DFT results

Compound  Symmetry  System  experiment  Theory  Remark  Result
Y2CoNiZn  Imm2, orthorhombic  -  -  r2SCAN  -  Ni-site Vzz 2.67 ×10²¹ V/m²; EFG asymmetry (Ni) 0.19; magnitude of CQ(Ni) 10.5 MHz; highest ν_NQR(Ni) 5.26 MHz; Zn-site Vzz 7.08 ×10²¹ V/m²; EFG asymmetry (Zn) 0.73
tetragonal CaHCl(001) covered by monoclinic HfSe3(001)  -  -  -  r²SCAN+rVV10  -  work of separation 0.22 J/m²; shortest interatomic distance across the interface 3.47 Å; interfacial dipole -0.09 eV
WAu5  P-62m, hexagonal  (0001) in-plane biaxial strain of -1.2%  -  PBEsol  -  R(589 nm) 49.68 %; 589 nm refractive index 3.460; imaginary refractive index (589 nm) 2.759; 193 nm refractive index 1.405; imaginary refractive index (193 nm) 2.018
NbRh5  Cmmm, orthorhombic  (001) in-plane biaxial strain of -2.4%  -  PBEsol  -  lowest zone-centre optic mode frequency (negative when imaginary) 149.6 cm⁻¹
Sr2IrZn7  P-4m2, tetragonal  neutral Sr-site vacancy, pure-element reservoirs, 30-atom supercell  -  r2SCAN  -  ΔEf 3.18 eV
Hf2N2Se  P-3m1, trigonal  -  -  r2SCAN  -  lowest zone-centre optic mode frequency (negative when imaginary) 114.0 cm⁻¹; average κL at 300 K 16.05 W/(m K); in-plane (⊥ c) lattice thermal conductivity at 300 K 20.10 W/(m K); c-axis lattice thermal conductivity at 300 K 7.952 W/(m K); isotopically pure lattice thermal conductivity κ_pure at 300 K, averaged over x, y and z 17.68 W/(m K)
CsSiS3  P-1  -  -  HSE06  doubtful: the cell's symmetry or starting geometry may have kept it from a lower structure  lowest zone-centre optic mode frequency (negative when imaginary) 50.22 cm⁻¹
MnPt  P4/mmm  -  volume = 14.66 Å³/atom (diffraction)  r2SCAN  -  atomic volume 14.7 Å^3/atom
SnSi3Ge3C  Cm, monoclinic  -  -  HSE06  doubtful: it includes the strain energy of another functional's geometry  formation energy referenced to the Cm phases of SnSi6C and SnGe6C 30.16 meV per atom
Cu2HgSiSe3S  Cm  -  -  r²SCAN + spin-orbit coupling  The undoped crystal's own electrons and holes change the coefficient by 10 μV/K or more up to 10¹⁹ per cm³ at 600 K and up to 10²⁰ at 900 K, and the second set's often at heavier doping and lower temperature too. Those values, of which some even have their sign reversed, hang on the gap, and on giving electrons and holes the same relaxation time. r2SCAN usually makes a gap too narrow. HSE06 gives these bands a gap of 1.05 eV  intrinsic conductivity per unit relaxation time (σ/τ) along the best-conducting principal axis at T = 300 K 0.0019 ×10¹⁸ per Ω m s; intrinsic conductivity per unit relaxation time (σ/τ) along the best-conducting principal axis at T = 600 K 0.17 ×10¹⁸ per Ω m s; intrinsic conductivity per unit relaxation time (σ/τ) along the best-conducting principal axis at T = 900 K 1.0 ×10¹⁸ per Ω m s; second-highest principal conductivity over scattering time at 300 K without doping 0.0018 ×10¹⁸ per Ω m s; second-highest principal conductivity over scattering time at 600 K without doping 0.16 ×10¹⁸ per Ω m s; second-highest principal conductivity over scattering time at 900 K without doping 0.91 ×10¹⁸ per Ω m s
bcc W(110) covered by cubic Co2MnSi(110)  -  -  -  r²SCAN+rVV10  -  work of separation 5.31 J/m²; shortest interatomic distance across the interface 2.51 Å; contact potential -0.216 eV
SrCaFeO4  I4mm, tetragonal  -  -  r²SCAN+U  -  magnitude of CQ(Ca) 1.70 MHz; highest ν_NQR(Ca) 0.365 MHz; Fe-site Vzz -0.91 ×10²¹ V/m²; EFG asymmetry (Fe) 0.00